First-principles data

Formula, Symmetry, System, Method, Remark, Result, observed
La8GaGe5, I-4, -, r2SCAN meta-GGA, -, formation enthalpy -0.9 eV atom⁻¹, -
Al6Pd4La, "P-6m2, #187", -, r2SCAN meta-GGA, -, atomic volume 17 Å3/atom, -
Rh2IrV, "P4/mmm, #123", -, DFT (PBEsol), -, "DOS within ~0.4 eV of EF 0.696 states/eV per atom; highest phonon frequency at q = 0 for the cell used in the calculation 280.8 1/cm; energy of mixing ΔE_mix (reference states: VIr3 and VRh3, both in space group Pm-3m) -5.704 meV per atom", -
ThCr2Si2-type Cu2BaS2, -, +1.5% uniaxial deformation along [110], vdW-DF-cx, -, atomic volume 19 Å3/atom, unstrained Cu2BaS2 (Pnma): volume = 19.67 Å³/atom (diffraction)
ZrAg2F6, "P2_1/c, #14", -, r2SCAN meta-GGA, -, ΔE_hull 80 meV per atom; cohesive energy Ec 4.57 eV atom⁻¹; calculated density 4.59 g/cm3, -
GaPt3Ti2, "P2/m, #10", -, r2SCAN meta-GGA, -, principal component of the electric field gradient at the titanium site 1.41 ×10²¹ V/m²; Ti quadrupolar asymmetry parameter ηQ 0.34; size of the Ti NMR quadrupolar coupling CQ 8.44 MHz; Ti NQR frequency ν_NQR (highest line) 1.79 MHz; principal component of the electric field gradient at the gallium site -5.13 ×10²¹ V/m²; Ga quadrupolar asymmetry parameter ηQ 0.46, -
Mo3Pb, Pm-3n, -, DFT (PBEsol), -, calculated band-gap energy 0.0 eV, -
TiMnRuSb, F-43m, -, r2SCAN meta-GGA, without LO-TO splitting, highest-frequency Γ mode without LO–TO splitting 262 1/cm, -
Pd14ScY, "P4/mmm, #123", -, r2SCAN meta-GGA, -, ⟨q_Bader⟩(Y) 1.72 e; ⟨q_Bader⟩(Sc) 1.68 e; ⟨q_Bader⟩(Pd) -0.24 e, -
FeLi3Si2O7, "P6_3, #173", -, r2SCAN meta-GGA, -, calculated density 3.01 g/cm3; formation energy with respect to competing phases 53 meV per atom; cohesive energy Ec 5.49 eV atom⁻¹, -
ScLa2Si2, "P4/mbm, #127", -, r²SCAN+rVV10, -, bulk elastic modulus 72 GPa, -
Y8FeGa2, C2/m, -, r2SCAN meta-GGA, -, maximum ρλ over the transport axes 38.2 ×10⁻¹⁶ Ω m²; spin polarization P of the electric current 6 %, -
a-Ge31As18Te24Se27, -, -, r²SCAN+rVV10, a learned potential made the glass, mass density (ρ) 4.918 g/cm3; Young's modulus of elasticity 24.291 GPa; mean coordination 2.807; average bond distance 2.517 angstrom; energy of formation ΔEf -0.033 eV atom⁻¹, -
"In0.3125Ga0.6875As0.6875Sb0.3125–AlAs0.1875Sb0.8125 heterointerface, strained to InP (001)", -, -, HSE06 + SOC, -, band offset CBM(second layer) − CBM(first layer) 0.628 eV; band offset VBM(first layer) − VBM(second layer) 0.092 eV; calculated bandgap of the first layer 0.478 eV; calculated bandgap of the second layer 1.197 eV, -
In3NiSr, "I4mm, #107", -, r2SCAN meta-GGA, -, reflectance at 450 nm 58 %; reflectance at 550 nm 48 %; reflectance at 633 nm 57 %; reflectance at 650 nm 60 %, -
NiCo3Rh8Mo4, "Cm, #8", -, DFT (PBEsol), -, formation enthalpy -0.2 eV atom⁻¹, -
Cu3Cr, "Pm-3m, #221", lattice parameters set to CrIr3 values, BEEF-vdW, -, DOS within ~0.2 eV of EF 0.424 states/eV per atom; average band velocity magnitude at EF 5.729 10⁵ m/s; spin polarization around the Fermi energy -18.03 %; Hill shear modulus 34.96 GPa; E_VRH 91.62 GPa; elastic modulus C11 106.6 GPa, -
CsRb2Mo3F12, R-3m, -, r²SCAN+U shifted to the HSE06 gap, -, absorption threshold for vertical transitions at α = 1 μm⁻¹ 4.27 eV; calculated absorption onset energy minus bandgap 0.63 eV; absorption threshold for vertical transitions at α = 10 μm⁻¹ 7.45 eV; absorption coefficient at 589 nm from direct transitions 0.00 per μm; ideal solar cell efficiency for a 0.5 μm thick absorber with direct absorption only 0.0 %, -
Ir2MoGe3, "Pmc2_1, #26", -, r2SCAN meta-GGA, -, average Bader volume of Mo 15.0 Å3; average Bader volume of Ir 18.5 Å3; average Bader volume of Ge 14.0 Å3, -
AlV6As, "Pm-3, #200", -, r2SCAN meta-GGA, -, V 3d orbital occupancy per atom 4.0; V 3d-band center vs. EF (occupied states) -1.44 eV; Al 3p orbital occupancy per atom 2.6; Al 3p-band center vs. EF (occupied states) -2.54 eV; As 4s orbital occupancy per atom 1.5; As 4s-band center vs. EF (occupied states) -12.47 eV, -
(010) Zr3PtSr4O12 surface, "P-1, #2", "terminated by O over O and Sr2PtZrO2, from the bulk band edges", r2SCAN meta-GGA, -, surface ionisation energy 5.5 eV, -
Ir2Rh, "P4/mmm, #123", -, r2SCAN meta-GGA, -, perceptual lightness L* 91; colour parameter a* 0.00; CIE 1976 b* coordinate 0.00; chroma in the CIE L*a*b* colour space 1, -
Na2GdCl5, Pnma, -, r2SCAN meta-GGA, -, formation enthalpy -2.3 eV atom⁻¹, -
(102) BiGd3O7 surface, "P-1, #2", terminated by 3 O over 3 O and O, r2SCAN meta-GGA, -, occupied surface-state energy relative to the VBM 0.40 eV; onset of empty surface states below the bulk CB edge 0.13 eV; isotropic part of the surface stress tensor (positive for tension) 2.1 N/m, -